DFT results

Task: estimate the MS-PBEl result for intermetallic Sr2AgGa3 (space group No. 187).
Answer: V/N 26.7 Å³/atom

Task: estimate the HSE06 result for Rb2MgSiS4 (space group No. 121).
Answer: V/N 25.9 Å³/atom

Q: What does HSE06 give for Mg6HfO8 (space group Fm-3m)?
A: The V/N is 10.5 Å³/atom.

Q: What does SCAN+rVV10 give for intermetallic Ti2MoAl (space group No. 123)?
A: The V/N is 15.9 Å³/atom.

Task: estimate the PBEsol result for Rb2CdCl2Br2 (space group No. 139).
Answer: V/N 32.5 Å³/atom

Q: What does rev-vdW-DF2 give for Tl2TeS4 (space group No. 12)?
A: The V/N is 26.5 Å³/atom.

Q: What does r2SCAN give for La2YIn3S6 (space group C2/m)?
A: The V/N is 27.9 Å³/atom.

Q: What does r2SCAN give for intermetallic Ru3Rh6Pt2 (space group No. 2)?
A: The V/N is 13.9 Å³/atom.

Task: estimate the PET-OMAD-S (machine-learned potential) result for SrScRu2Ge2 (strontium scandium ruthenium germanide) (space group No. 99).
Answer: V/N 20.5 Å³/atom

Q: What does r2SCAN give for Y4CuGe8 (yttrium copper germanide) (space group No. 25)?
A: The V/N is 20.5 Å³/atom.

Task: estimate the r2SCAN result for TiRu6Si5 (space group Cmmm).
Answer: V/N 12.6 Å³/atom

Task: estimate the r2SCAN result for In4BSb5 (space group No. 166).
Answer: V/N 25.7 Å³/atom

Q: What does r2SCAN give for SnPbSe4O12 (space group No. 2)?
A: The V/N is 15.6 Å³/atom.

Q: What does LDA give for Ta4AlSi (tantalum aluminum silicide) (space group No. 97)?
A: The V/N is 15.9 Å³/atom.

Q: What does CHGNet 0.3.0 (machine-learned potential) give for Pt4AlGa3Ge4 (platinum aluminum gallium germanide) (space group No. 215) (uniaxial strain ε = -2% along [001])?
A: The V/N is 18.2 Å³/atom.

Q: What does PET-OMat-S (machine-learned potential) give for Li2PbGeS4 (space group No. 121)?
A: The V/N is 21.4 Å³/atom.

Task: estimate the r2SCAN result for barium manganese arsenide (BaMn2As2) (space group No. 139).
Answer: V/N 23.4 Å³/atom

Task: estimate the r²SCAN+rVV10 result for W2SnS4Se2 (space group No. 156).
Answer: V/N 20.4 Å³/atom

Q: What does r²SCAN+U give for K2ScV3F12 (potassium scandium vanadium fluoride) (space group No. 166)?
A: The V/N is 16.2 Å³/atom.

Task: estimate the r2SCAN result for intermetallic LaPd2Al (space group No. 62).
Answer: V/N 20.0 Å³/atom

Task: estimate the r2SCAN result for Pd8GeTe2 (space group No. 12).
Answer: V/N 16.7 Å³/atom

Task: estimate the MACE-MPA-0 (machine-learned potential) result for intermetallic K2SrMgBi2 (space group No. 115).
Answer: V/N 39.2 Å³/atom

Q: What does PBEsol give for NbSi7C8 (space group P3m1)?
A: The V/N is 10.8 Å³/atom.

Task: estimate the r2SCAN result for Sc3SbO7 (space group No. 20).
Answer: V/N 11.5 Å³/atom

Experiment gives Ti(SeO3)2 (P21/c) a volume of 13.75 Å³/atom (diffraction).
Task: estimate the r2SCAN result for Ti(SeO3)2 (space group No. 147) (without spin polarization).
Answer: V/N 14.8 Å³/atom

Task: estimate the rSCAN result for ordered Ta0.5Nb0.5W (space group No. 225).
Answer: V/N 16.8 Å³/atom

Q: What does r2SCAN give for In3GaAs3Sb (space group No. 25)?
A: The V/N is 28.5 Å³/atom.

Q: What does r2SCAN give for intermetallic MnAu4In (space group No. 123)?
A: The V/N is 18.0 Å³/atom.

Q: What does revTPSS give for intermetallic AgAuSn (space group No. 216)?
A: The V/N is 21.8 Å³/atom.

Task: estimate the r2SCAN result for intermetallic Ta3Nb2W (space group No. 65).
Answer: V/N 17.6 Å³/atom

Task: estimate the PBEsol result for lithium aluminum selenide (LiAlSe2) (space group No. 122) (uniaxial strain ε = -2.4% along [100]).
Answer: V/N 22.9 Å³/atom

Task: estimate the r2SCAN result for CaRhZn2Ga (space group Imm2).
Answer: V/N 17.9 Å³/atom